Computed values

MnGa<sub>4</sub> in Im-3m, #229; HISS (remark: not the ground state); calculated band gap: 0.00 eV; vs experimental value: band gap = 0 eV (a metal, no gap)